First-principles data

Formula & Space group & Functional & Remark & Bulk modulus B [GPa] & measured \\
\hline
SrMgPd & Pnma, No. 62 & DFT-r2SCAN & - & 45 & - \\
NbB & Pnma, No. 62 & DFT-r2SCAN & - & 273 & - \\
loellingite FeAs$_{2}$ & - & PET-OMAD-S (machine-learned potential) & - & 142 & - \\
Ti4MoN4 & I4/m & DFT-r2SCAN & - & 274 & - \\
Al$_8$Fe$_4$Nd & I4/mmm, tetragonal & DFT-r2SCAN & - & 109 & - \\
Ca$_{3}$ZnAl$_{3}$Ge$_{2}$ & P$\bar{6}$2m, No. 189 & MACE-MPA-0 (machine-learned potential) & - & 52 & - \\
magnesite (MgCO$_{3}$) & - & r²SCAN+D3 & - & 120 & bulk modulus 114 GPa (magnesite, single crystal, 298 K, adiabatic) \\
crocoite (PbCrO$_{4}$) & - & revTPSS & - & 43 & bulk modulus 57 GPa (powder, 295 K, X-ray diffraction in a diamond cell) \\
NbRuRhGa & I$\bar{4}$m2, No. 119 & DFT-r2SCAN & - & 238 & - \\
Hf$_{5}$GeN$_{8}$ & R$\bar{3}$m, No. 166 & SevenNet-0 (machine-learned potential) & - & 206 & - \\
MgZnNiF$_{6}$ & P$\bar{3}$1c, No. 163 & r²SCAN+U & - & 112 & - \\
ScMgZnIn & Pmmm, No. 47 & DFT-r2SCAN & - & 66 & - \\
Li$_{2}$YScS$_{4}$ & P2/m, No. 10 & DFT-PBEsol & - & 57 & - \\
Ca$_{8}$As$_{5}$P & I$\bar{4}$, No. 82 & r²SCAN+rVV10 & - & 51 & - \\
NaYCd2S4 & P-3m1 & DFT-r2SCAN & - & 51 & - \\
Sr4Rh2TiO9 & P321 & DFT-r2SCAN & - & 117 & - \\
Ra$_{2}$CeOsO$_{6}$ & Fm$\bar{3}$m, No. 225 & r²SCAN+U & - & 150 & - \\
CaMg$_{6}$Y & P$\bar{6}$m2, No. 187 & DFT-PBEsol & - & 36 & - \\
K7CaLu2B15O30 & R32 & DFT-r2SCAN & - & 46 & - \\
Ta3Pd & Cmmm & EAM (force field) & doubtful: it relaxed to a cell whose proportions differ from the given one's by over 8% & 176 & - \\
TiGa$_{3}$ & I4/mmm, No. 139 & DFT-r2SCAN & - & 110 & - \\
BAl$_{4}$AsSb$_{4}$ & Imm2, No. 44 & PET-OMAD-S (machine-learned potential) & - & 57 & - \\
orthorhombic BaSi$_{2}$ & Pnma, No. 62 & DFT-r2SCAN & - & 34 & bulk modulus 27.9 GPa \\
GaSCl & P2$_{1}$3, No. 198 & DFT-r2SCAN & - & 8 & - \\
Ti$_{3}$NbS$_{8}$ & R$\bar{3}$m, No. 166 & r²SCAN+rVV10 & - & 42 & - \\
RbMgSb & P4/nmm & PBEsol+D3(BJ) & - & 27 & - \\
VFe$_{4}$ & I4/mmm, No. 139 & DFT-PBEsol & doubtful & 212 & - \\
Au7InAl2 & I4/mmm & DFT-r2SCAN & - & 122 & - \\
LiNdCl4 & I41/a & r²SCAN+rVV10 & - & 43 & - \\
Ba$_{3}$SbI$_{3}$ & I4$_{1}$32, No. 214 & r²SCAN+rVV10 & - & 16 & - \\
MgCd$_{4}$O$_{5}$ & I4/mmm, No. 139 & DFT-PBEsol & - & 146 & - \\
orthorhombic CoP & - & DFT-r2SCAN & - & 200 & - \\